Crystal, Space group, Case, Theory, Volume per atom [Å³/atom], expt.
Cd3S2Te, No. 8, +1.5% biaxial strain in the (001) plane, HSE, 29.1, -
CdPbS3Sn, No. 156, +0.75% biaxial strain in the (0001) plane, HSE, 23.9, -
Rb5S6V2, No. 15, -, r2SCAN+rVV10, 32.2, -
Al2Ni2PdPtTi2, No. 115, -, r²SCAN, 13.9, -
Ag4NiPdY6, No. 12, -, MACE-MPA-0 (machine-learned potential), 23.2, -
CFO3Y, No. 189, -, GGA-PBEsol, 10.7, -
Al5As2Ga2Sb5, No. 160, -1.2% uniaxial strain along [0001], Hartree-Fock, 28.2, -
51R-CSi, -, -, GGA-PBEsol, 10.4, "volume = 10.34 Å³/atom (51-layer polytype, diffraction)"